Task: estimate the r2SCAN result for cubic MoLi2S4 in Fd-3m.
Answer: direction-averaged hole mass m_h (harmonic mean) 0.633 m_0

Task: estimate the HSE06 result for cubic Cr8La20C12Te7 in Fm-3m.
Answer: calculated VBM–CBM gap 0.00 eV

Task: estimate the r2SCAN and r2SCAN+rVV10 result for Tl2HgGeTe4 in I-42m.
Answer: ω_LO,max 223 cm⁻¹

Task: estimate the QSGW result for tetragonal PbLi2GeS4 in I-42m (r2SCAN-optimized structure).
Answer: calculated VBM–CBM gap 4.14 eV
As measured, PbLi2GeS4 (I-42m) has a band gap of 2.41 eV.